Computed values

[r²SCAN+rVV10] alpha-HgS: enthalpy of formation = -0.24 eV per atom; vs measured: formation enthalpy -56.9 kJ/mol, or -0.295 eV/atom (α, red)
[r2SCAN meta-GGA] Ta7Fe4Si2C7 (I4mm): enthalpy of formation = -0.49 eV per atom
[HSE06 hybrid DFT] HfZr2Ir3Sb3 (P3m1): calculated bandgap energy = 2.11 eV
[HSE06@PBE] rutile ZnF2 (P42/mnm), under 3 GPa pressure: calculated direct band gap = 6.159 eV; vs measured: ZnF2 (P42/mnm) at ambient pressure: band gap 7.0 eV
[Boltzmann equation in PET-MAD, on a structure that the potential relaxed and DFT didn't] chalcopyrite CuInTe2, temperature: 300: ratio of coherences' conductivity κ_C to total lattice thermal conductivity at 300 K (Boltzmann equation, machine-learned force field) = 2 %, fractional four-phonon scattering rate Γ_4/Γ_tot of heat-carrying phonons at 300 K from the Boltzmann transport equation (BTE) using an ML interatomic potential = 18 %, phonon mean free path at which the normalized cumulative κ_L reaches 0.5 (BTE with an MLFF, T = 300 K) = 147.7 nm
[HSEsol] CsLiMg2Bi2 (Pmm2): enthalpy of formation = -0.53 eV per atom
[DFT (PBEsol)] OsO2 (P42/mnm), +3% biaxial strain in the (001) plane: a = 4.588 Å, unit-cell parameter c = 3.109 Å, crystal density = 11.28 g/cm^3, mean NN distance = 1.980 Å, distance from osmium to the closest atom in its first coordination shell = 1.980 Å, longest Os–X distance (X = first-shell neighbor) = 2.004 Å; vs measured: unstrained OsO2 (tetragonal, P42/mnm): a = 4.51, c = 3.19 Å, density 11.4 g/cm³ (298 K)
[DFT (PBEsol)] Cu2InGaO4 (R-3m): conduction-band effective mass = 0.47 m_e
[r2SCAN meta-GGA] PbS (P21/m): calculated minimum direct band gap = 1.92 eV; vs measured: PbS (rocksalt, Fm-3m): smallest direct gap 0.41 eV (300 K, direct)
[r2SCAN meta-GGA] Na3Sm2(BO3)3 (Cm): enthalpy of formation = -2.88 eV per atom
[r²SCAN+rVV10] (BrCl)2(BrF3) (Cm): average volume per atom = 23.4 Å³/atom
[r2SCAN meta-GGA] Cu2PdO3 (Ama2): crystal density = 6.89 g/cm^3, energy relative to competing phases = -1 meV per atom, E_coh = 4.13 eV per atom
[DFT-LDA] RhIrAl2 (P4/mmm): enthalpy of formation = -1.06 eV per atom
[DFT (PBE)] half-Heusler LiAlSi: average volume per atom = 17.4 Å³/atom; vs measured: volume 17.38 Å³/atom (diffraction)
[DFT (PBE)] CaC2 (Immm): crystal density = 3.33 g/cm^3, energy relative to competing phases = 229 meV per atom, E_coh = 5.67 eV per atom, density of states at the Fermi level = 0.25 per eV per atom; vs measured: CaC2 (C11 tetragonal, I4/mmm): density 2.22 g/cm³
[DFT (PBEsol)] L12 YIn3, under 8 GPa pressure: 300 K electron mean free path = 12.81 nm
[LDA+U] ordered Mg0.5Zn0.5O (R-3m): average volume per atom = 8.7 Å³/atom
[EAM (force field)] AgCuAl2 (P-6m2) (remark: doubtful: it relaxed to a cell whose proportions differ from the given one's by over 8%): bulk modulus = 103 GPa
[r²SCAN+rVV10] AcN (R3m): enthalpy of formation = -1.37 eV per atom
[DFT-LDA] FeC2N2Te2 (C2/m), sheet, 2 layers (remark: doubtful): cleavage energy E_cl = 0.17 J/m^2
[RPBE] VCuGa2(111) surface (P4/mmm): RPBE energy barrier for dissociative chemisorption of H2(g) = 0.00 eV, DFT-RPBE H2 dissociation barrier relative to the adsorbed molecule = 0.25 eV, DFT-RPBE transition state energy for dissociative chemisorption of H2 = -0.26 eV, RPBE E_ads(H2, molecular) = -0.51 eV, E_ads(dissociated H2, adjacent fragments, RPBE) = -0.48 eV
[r2SCAN meta-GGA] LaNi3N (Pm-3m): net magnetic moment μ = 0.00 μ_B/atom
[r2SCAN meta-GGA] BaAuSi (Immm), (112) surface: surface formation energy = 0.60 J/m^2
[DFT-LDA] GaBNAs (P-6m2), (0001) plane strained biaxially by -1%: calculated bandgap energy = 0.00 eV